Calculated properties

| formula | symmetry | functional | remark | result | experiment |
|---|---|---|---|---|---|
| Ag1 In1 Se2 | No. 113 | PBEsol | - | C44 7.92 GPa; polycrystalline Poisson's ratio ν (Hill average) 0.387; longitudinal wave speed c_L in a polycrystal 3.258 km s⁻¹; speed of sound (shear waves, polycrystal) 1.399 km s⁻¹; Debye temperature from elastic wave velocities 165.5 K | Ag1 In1 Se2 (chalcopyrite, I-42d): Debye temperature = 138 K (single crystal); Ag1 In1 Se2 (tetragonal chalcopyrite, I-42d): longitudinal speed of sound = 3.296 km/s (ceramic, ultrasonic resonance interference), transverse speed of sound = 1.515 km/s (ceramic, ultrasonic resonance interference) |
| Ir1 P2 Si3 | No. 1 | r2SCAN | signs depend on the cell's orientation | piezoelectric coefficient d11 -0.5 pC/N; piezoelectric coefficient d12 -0.2 pC/N; piezoelectric coefficient d13 0.2 pC/N; piezoelectric coefficient d14 0.4 pC/N; piezoelectric coefficient d15 -0.2 pC/N; piezoelectric coefficient d16 0.0 pC/N | - |